Computed values

* triclinic LiCdBO3 [P-1]: r2SCANh calculated Eg^dir 4.03 eV, density ρ 4.53 g/cc, E_compound − E_competing phases -19 meV atom⁻¹; vs lab value: density = 4.5 g/cm³ (α, triclinic)
* TiRuIrO6 [P42nm]: r²SCAN magnetization M 0.11 μB/atom
* triclinic LiYMo2O8 [P-1]: r²SCAN density ρ 4.44 g/cc, E_compound − E_competing phases 1 meV atom⁻¹, atomization energy per atom 5.91 eV atom⁻¹; vs lab value: LiYMo2O8 (scheelite, I41/a): density = 4.67 g/cm³ (single crystal)
* tetragonal Pt4Ag4Hg [I4/mmm]: r²SCAN E_form -0.02 eV atom⁻¹
* monoclinic HfTi3O8 [Cm], niobium dopant on a titanium site (site 1 of 3), 11.1% Nb: RPBE calculated largest gap near EF 2.408 eV, calculated ε(lowest unoccupied) − ε(highest occupied) 0.000 eV
* tetragonal SrCuTeF [P4/nmm]: r²SCAN E_form -2.12 eV atom⁻¹
* orthorhombic Ta4BC3 [Cmcm]: r2SCAN+rVV10 density ρ 14.38 g/cc, E_compound − E_competing phases 10 meV atom⁻¹, atomization energy per atom 8.60 eV atom⁻¹, electronic density of states at the Fermi level N(EF) 0.26 per eV per atom
* L12 YPt3 [Pm-3m], +2% biaxial strain in the (001) plane: PBEsol frequency of the lowest Γ-point optical mode (negative values denote imaginary frequencies) 107.5 cm⁻¹, phonon contribution to the basal-plane electrical resistivity at room temperature 16.17 uOhm cm, c-axis ρe-ph at room temperature 15.12 uOhm cm, electron-phonon coupling constant λ 0.300, electron mean free path (EMFP) at room temperature 9.481 nm
* beta-BaB2O4: HSE06 ε∞ 2.58, frequency of the softest optical mode at the Brillouin-zone center 48 cm⁻¹, top of the phonon spectrum at Γ with the LO–TO correction applied 1565 cm⁻¹
* VS2, ultrathin sheet: PBEsol largest on-site spin moment 0.557 μB
* Ge2MoSiO6, ultrathin sheet: rVV10 largest on-site spin moment 1.671 μB
* BN [F-43m], -0.5% biaxial strain in the (111) plane: PBEsol Hill-averaged Poisson ratio 0.127, polycrystalline P-wave velocity 16.18 km/s, shear sound speed (polycrystalline) 10.57 km/s, θD^el 1919 K; vs lab value: unstrained BN (cubic, F-43m): Poisson's ratio = 0.15, longitudinal speed of sound = 16365 m/s, or 16.365 km/s (polycrystal, sintered single-phase compact); unstrained BN (zinc blende, F-43m): transverse speed of sound = 11200 m/s (orientational average, inelastic X-ray scattering); unstrained BN (zincblende, F-43m): Debye temperature = 1700 K (derived from infrared spectrum, infrared spectroscopy)
* cubic Mg3In [Fm-3m]: r²SCAN magnetization M 0.00 μB/atom
* tetragonal CdAs2 [I4122]: HSE06 calculated Eg^dir 1.49 eV
* Mg2SiO4 [Fd-3m], +0.8% uniaxial strain along [001]: PBEsol density ρ 3.533 g/cc, average nearest-neighbor distance 1.785 Å, d_min(Si–first shell) 1.674 Å, longest center-to-vertex distance in the Si coordination polyhedron 1.674 Å, average lateral strain -0.201 %; vs lab value: unstrained Mg2SiO4 (ringwoodite, Fd-3m): density = 3.563 g/cm³
* tetragonal Ba2MoO4 [I4/mmm]: r2SCAN+U site magnetic moment (max.) 1.04 μB, saturation magnetisation μ_0M_s 0.00 T, E(lowest non-FM order) − E(FM) -87 meV per magnetic atom
* orthorhombic Lu3Ni2TaO9 [Pna21]: r2SCAN+U site magnetic moment (max.) 1.67 μB, saturation magnetisation μ_0M_s 0.00 T, E(lowest non-FM order) − E(FM) -29 meV per magnetic atom
* hexagonal Ca3PtSi5 [P-62m]: r²SCAN magnetization M 0.00 μB/atom
* quadruple perovskite LaCu3Cr4O12: r²SCAN E_form -2.02 eV atom⁻¹
* hexagonal NaSnP [P63mc]: r²SCAN ε∞ 8.88, wavenumber of the softest optical phonon -14 cm⁻¹, top of the phonon spectrum at Γ with the LO–TO correction applied 325 cm⁻¹
* tetragonal BaHo2PdO5 [P4/mbm]: r²SCAN (remark: 4f levels left out) calculated energy gap 2.47 eV
* cubic NiRuAl2 [Fm-3m]: r²SCAN mean atomic volume 12.6 Å3/atom
* orthorhombic Cs2AgGeCl5 [Ima2]: r²SCAN highest hole effective mass in any crystal direction 45.87 m0, VB1–VB2 splitting at the VBM 0.01 eV, minimum CB to CB+1 separation ΔE_min around the CBM 0.00 eV, minimum energy spacing between the highest and second-highest valence bands near the band edge 0.01 eV, absolute CBM offset between spin channels 0.00 eV, energy separation between the VBM and the opposite-spin valence band edge 0.00 eV
* monoclinic MgFe2F6 [C2/m]: r2SCAN+U density ρ 3.91 g/cc, E_compound − E_competing phases 8 meV atom⁻¹
* Ba2YAuPb2 [P-4m2]: PBE density ρ 7.73 g/cc, E_compound − E_competing phases 114 meV atom⁻¹, atomization energy per atom 3.40 eV atom⁻¹, electronic density of states at the Fermi level N(EF) 0.07 per eV per atom
* cubic Gd2NiAu [Fm-3m]: PBE calculated energy gap 0.00 eV
* orthorhombic CsPdH [Cmcm]: r²SCAN magnetization M 0.00 μB/atom
* Ga4Al4PNSb6 [I-42m]: PBEsol mean atomic volume 25.0 Å3/atom
* MgZnO2 [R-3m], +0.75% biaxial strain in the (11-20) plane: PBEsol frequency of the lowest Γ-point optical mode (negative values denote imaginary frequencies) 155.4 cm⁻¹, lattice thermal conductivity perpendicular to the c axis at room temperature 10.37 W/(m K)
* c-BAs: PET-OMAD-S (machine-learned potential) isotropic shear modulus μ (Hill approximation) 107.7 GPa, VRH Young's modulus 254.7 GPa, C11 243.3 GPa, C12 78.90 GPa, C44 129.1 GPa, Hill-averaged Poisson ratio 0.182; vs lab value: shear modulus = 128 GPa (cubic), Young's modulus = 388 GPa (cubic, single crystal), C11 = 285 GPa (cubic, single crystal, 298 K), C12 = 79.5 GPa (cubic, single crystal, 298 K), C44 = 173 GPa (single crystal, 295 K, picosecond interferometry), Poisson's ratio = 0.22 (cubic)
* orthorhombic ZrNb3 [Cmmm]: r²SCAN density ρ 8.01 g/cc, E_compound − E_competing phases 78 meV atom⁻¹, atomization energy per atom 6.17 eV atom⁻¹, electronic density of states at the Fermi level N(EF) 1.48 per eV per atom
* Al-doped 4H-SiC (N_Al = 10^18.4 cm⁻³, T_growth = 1850 °C, anion share = 1): r2SCAN (remark: in holes, at the solubility limit) log10 doping limit (cm⁻³) 20.26